Simulation summary

| Formula | Symmetry | Case | Method | Remark | Result | measured |
|---|---|---|---|---|---|---|
| HgBe5S3Se3 | P3m1 | - | r²SCAN | - | lowest ω_opt(Γ) (< 0 if imaginary) 28.39 cm^-1; mean clamped-ion dielectric constant 5.832; n∞ (orientational average) 2.415 | - |
| CdZnSn2As4 | I-4 | holes | r²SCAN + spin-orbit coupling | The undoped crystal's own electrons and holes change the coefficient by 10 μV/K or more up to 10¹⁸ per cm³ at 300 K, up to 10¹⁹ at 600 K and up to 10²⁰ at 900 K, and the second set's often at heavier doping and lower temperature too. Those values, of which some even have their sign reversed, hang on the gap, and on giving electrons and holes the same relaxation time. r2SCAN usually makes a gap too narrow. HSE06 gives these bands a gap of 0.45 eV | largest ratio of power factor to scattering time at 300 K with a thermopower of at least 100 μV/K in magnitude 6.3 ×10¹⁰ W/(m K² s); largest ratio of power factor to scattering time at 600 K with a thermopower of at least 100 μV/K in magnitude 29 ×10¹⁰ W/(m K² s) | - |
| BaYCuS3 | Cmcm | gap: HSE06, wavelength: 589, thickness: 500 | an independent-particle absorption spectrum (r²SCAN, shifted to HSE06's gap) | - | calculated energy of the absorption threshold above the fundamental gap 0.64 eV; n(589 nm) 2.54; birefringence at 589 nm 0.085 | - |
| MgZr2 | C2/m | - | r²SCAN | - | modulus of rigidity 38.9 GPa; Young's modulus E 99.0 GPa; transverse contraction ratio 0.27; density 5.00 g/cm^3; B 72.3 GPa; universal anisotropy index (5G_V/GR + KV/KR − 6) 0.22 | - |
| Sr3CaZn2 | P4mm | - | r²SCAN | - | cohesive energy 1.87 eV/atom; density 3.39 g/cm^3 | - |
| Th8Al4H11 | P-42m | - | r²SCAN | - | average volume per atom 16.3 Å³/atom | volume 16.30 Å³/atom (diffraction) |
| Cr2HfS4 | C2/m | - | r²SCAN | - | Cr a-axis RMS displacement at 298 K 0.081 angstrom; b-axis RMS displacement of Cr at 298 K 0.087 angstrom; root-mean-square displacement of chromium along the c axis at 298 K 0.080 angstrom; Hf a-axis RMS displacement at 298 K 0.070 angstrom; b-axis RMS displacement of Hf at 298 K 0.077 angstrom; root-mean-square displacement of hafnium along the c axis at 298 K 0.081 angstrom | - |
| Mo0.5W0.5Te2/PtTeSe bilayer | - | - | r²SCAN+rVV10 | - | binding energy Eb 16.84 meV Å⁻²; d_int 3.579 angstrom; interfacial dipole step ΔV -0.331 eV | - |
| Cu2SiSe3 | P21/c | - | M11 | - | calculated lowest direct band-gap energy E_dir 6.688 eV | - |
| WS3 | P4/ncc | - | HISS | - | calculated band gap 2.18 eV | - |
| YbCrPoO6 | P-31c | - | r²SCAN | - | formation energy -1.99 eV/atom | - |
| Sr2Ca7 | P-31m | - | r²SCAN | - | average Bader charge of Sr 0.72 e; average Bader charge of Ca -0.21 e | - |
| BaAu2In2 | I4/mmm | - | r²SCAN | - | reflectivity for light of wavelength 450 nm 48 %; reflectivity for light of wavelength 550 nm 66 %; reflectivity for light of wavelength 633 nm 65 %; reflectivity for light of wavelength 650 nm 65 % | - |
| TiPdAgIn | F-43m | - | r²SCAN | - | real dielectric function ε1(633 nm) 5.7; imaginary permittivity ε″ at 633 nm 14 | - |
| La6As2P3Te | C2/m | - | r²SCAN+rVV10 | - | shortest La–P bond length 2.96 angstrom; shortest La–As bond length 3.09 angstrom; shortest La–Te bond length 3.21 angstrom | - |
| LiHfON | I41md | - | r²SCAN+rVV10 | - | magnetic moment per atom 0.00 μ_B/atom | - |